{"compound": "CsAcTeSe", "space_group": "R3m, rhombohedral", "system": "uniaxial ε_[11-20] = +1%, ε⊥ = 0", "method": "r2SCAN meta-GGA", "remark": "without LO-TO splitting", "ω_max(Γ) [1/cm]": 130}
{"compound": "PbSn2Se2Te", "space_group": "P3m1", "method": "PET-OMAD-S (machine-learned potential)", "remark": "without LO-TO splitting", "ω_max(Γ) [1/cm]": 138}
{"compound": "NaCaMgInBr6", "space_group": "R3, rhombohedral", "method": "HSE03+SOC", "remark": "without LO-TO splitting", "ω_max(Γ) [1/cm]": 214}
{"compound": "CuO", "space_group": "P42/mmc, tetragonal", "method": "PET-MAD-S 1.6 (machine-learned potential)", "remark": "without LO-TO splitting", "ω_max(Γ) [1/cm]": 544, "measured": "CuO (monoclinic (tenorite), C2/c): highest zone-centre phonon 625 cm⁻¹ (powder, 300 K, Raman spectroscopy)"}